Computed values

## tetragonal La$_{2}$Co$_{4}$AlGe$_{3}$ (#115)
r2SCAN meta-GGA results
DOS at E$_{F}$: 0.66 per eV per atom

## orthorhombic Li$_{8}$As$_{2}$Te (#71)
HSE06 hybrid DFT results
calculated minimum vertical gap between the valence and conduction bands: 2.00 eV
calculated band-gap energy (incl. SOC): 1.70 eV

## tetragonal Ag$_{2}$AlGeS$_{4}$ (#82)
r2SCAN meta-GGA results
energy separation to the next valence band of the same spin: 1.30 eV

## tetragonal Ba$_{2}$MgF$_{6}$ (#139)
r2SCAN meta-GGA results
valence-band hole effective mass within the ab plane: 3.2 m₀

## Ga3O3(PO4) (R3m), at 300 K
r2SCAN meta-GGA results
frequency at 50% cumulative lattice thermal conductivity: 73 1/cm
frequency at 90% cumulative lattice thermal conductivity: 185 1/cm

## Sc4SiC2Bi (P-6m2)
r2SCAN meta-GGA results
reflectance at a wavelength of 450 nm: 46 %
reflectance at a wavelength of 550 nm: 50 %
reflectance at a wavelength of 633 nm: 53 %
reflectance at a wavelength of 650 nm: 54 %

## monoclinic IrSe$_{2}$F (#12)
r2SCAN meta-GGA results
modulus of rigidity (G): 37.8 GPa
Young's modulus E: 97.8 GPa
Poisson ratio: 0.29
ρ$_{calc}$: 8.16 g/cc
bulk modulus (K): 78.2 GPa
universal anisotropy index A^U: 1.7

## rhombohedral Sc$_{4}$Co$_{2}$Pt (#166)
r2SCAN meta-GGA results
DOS at E$_{F}$: 0.57 per eV per atom

## monoclinic BaPO$_{3}$F (barium monofluorophosphate) (#14)
r2SCAN meta-GGA results
calculated minimum vertical gap between the valence and conduction bands: 6.24 eV

## GeSi2As3 (C2/m)
HSE06 + spin-orbit coupling results
undoped electrical conductivity over relaxation time at 600 K: 6.1e-05 ×10¹⁸ per Ω m s
undoped electrical conductivity over relaxation time at 900 K: 0.0056 ×10¹⁸ per Ω m s

## Gd2Si2O7 (P21/c)
an estimate of Ce³⁺'s light (r²SCAN+U ΔSCF and a learned potential's force constants) results
estimated Stokes shift for trivalent cerium: 0.30 eV
estimated bandwidth of each component of the Ce³⁺ emission doublet at 300 K: 228 meV

## trigonal Rb$_{3}$SrCa$_{2}$Cl$_{9}$ (#164)
r²SCAN+rVV10 results
energy spacing of the two uppermost valence bands: 0.00 eV

## orthorhombic La$_{2}$OTe$_{2}$ (#72)
r²SCAN+rVV10 results
number of electrons in occupied 5s states per Te atom: 1.7
occupied Te 5s band center relative to the valence band maximum: -10.26 eV
number of electrons in occupied 5p states per Te atom: 4.6
occupied Te 5p band center relative to the valence band maximum: -1.77 eV

## tetragonal KCo$_{2}$As$_{2}$ (#139)
r2SCAN meta-GGA results
reflectance at a wavelength of 450 nm: 39 %
reflectance at a wavelength of 550 nm: 36 %
reflectance at a wavelength of 633 nm: 53 %
reflectance at a wavelength of 650 nm: 53 %

## Cd2ZnTe2Se (Cmc21)
r²SCAN+rVV10 results
volume: 30.1 A^3/atom

## lacunar spinel AlMo$_{4}$S$_{8}$ (#216)
r2SCAN meta-GGA results
calculated bandgap: 0.32 eV

## orthorhombic Sr$_{6}$GaSi$_{2}$ (#71)
r2SCAN meta-GGA results
number of electrons outside the atoms per formula unit: 0.62

## Sc4GaGeC2 (P-6m2)
r2SCAN meta-GGA results
volume: 17.0 A^3/atom

## Sr2Ag4Zn3Ga (P-4m2)
r2SCAN meta-GGA results
electric field gradient (EFG) V$_{zz}$ at strontium nuclei: 0.83 ×10²¹ V/m²
strontium electric field gradient (EFG) asymmetry parameter: 0.42
Sr NQCC (absolute value): 6.11 MHz
maximum strontium nuclear quadrupole resonance (NQR) frequency: 1.00 MHz
electric field gradient (EFG) V$_{zz}$ at gallium nuclei: -1.90 ×10²¹ V/m²
gallium electric field gradient (EFG) asymmetry parameter: 0.00

## tetragonal Sc$_{5}$Pd$_{4}$Au (#123)
r2SCAN meta-GGA results
position of the reflectivity dip: 450 nm
reflectivity at the dip wavelength: 20 %

## rhombohedral K$_{3}$Pu$_{3}$TeS$_{8}$ (#166)
r²SCAN+rVV10 shifted to the HSE06 gap results
refractive index at 589 nm (E ⊥ c): 3.02
refractive index at 589 nm for light polarized along c: 2.26

## CuRuCo4Ni4 (P2/m)
DFT (PBEsol) results
density of states N(E) averaged over approximately E$_{F}$ ± 0.4 eV: 1.214 states/eV per atom
spin polarization around the Fermi energy: -41.63 %
Voigt–Reuss–Hill shear modulus: 109.4 GPa
polycrystalline Young's modulus (Hill): 284.2 GPa
highest zone-center phonon frequency of the computed cell: 321.4 1/cm
maximum local spin moment: 1.676 μB

## cubic NaSr$_{2}$TcH$_{6}$ (#225)
r2SCAN meta-GGA results
formation energy: -0.53 eV per atom

## trigonal CaHfCl$_{6}$ (#163)
r²SCAN+rVV10 results
electron mass m* in the basal (ab) plane: 4.6 m₀
electron effective mass along c: 33 m₀

## tetragonal Rh$_{2}$NiSn (#139)
r2SCAN meta-GGA results
absorption cross section per unit volume of a small sphere in water from 400 to 700 nm: 15 μm²/μm³
absorption cross section per unit volume of a small sphere in water from 700 to 1350 nm: 4.7 μm²/μm³

## monoclinic HfSn$_{2}$S$_{5}$Se (#8), at p = 0.5 GPa
r²SCAN+rVV10 results
remark: doubtful
hole conductivity effective mass (directional harmonic mean): 0.410 m₀

## rhombohedral SrAg$_{6}$F$_{8}$ (#148), mobile electrons
HSE06 + spin-orbit coupling results
Seebeck coefficient at 300 K and a carrier concentration of 1e+18 cm⁻³: -434 uV/K
Seebeck coefficient at 300 K and a carrier concentration of 1e+19 cm⁻³: -241 uV/K
Seebeck coefficient at 300 K and a carrier concentration of 1e+20 cm⁻³: -85 uV/K

## Ra2AgScO4 (P4/mmm)
r2SCAN meta-GGA results
energy above hull (E$_{hull}$): 0.0 meV atom⁻¹
cohesive energy E$_{c}$: 5.28 eV per atom
ρ$_{calc}$: 7.51 g/cc
energy of formation including the spin-orbit interaction: -2.629 eV per atom

## orthorhombic CaLaPdPt (#38)
r2SCAN meta-GGA results
absorption cross section per unit volume of a small sphere in water from 400 to 700 nm: 17 μm²/μm³
absorption cross section per unit volume of a small sphere in water from 700 to 1350 nm: 7.7 μm²/μm³

## hexagonal Cs$_{6}$HfS$_{4}$ (#186)
r²SCAN+rVV10 results
cohesive energy E$_{c}$: 3.47 eV per atom
ρ$_{calc}$: 4.16 g/cc
energy of formation including the spin-orbit interaction: -1.317 eV per atom

## rhombohedral RbCeTeSe (#160)
r²SCAN+rVV10 results
C11: 61.5 GPa
C12: 18.1 GPa
C13: 21.2 GPa
C33: 49.9 GPa
C44: 21.5 GPa
C14: 8.9 GPa

## rhombohedral Li$_{4}$SrP$_{2}$ (#166)
r2SCAN meta-GGA results
valence-band hole effective mass within the ab plane: 0.49 m₀
m$_{h}$* along c: 1.7 m₀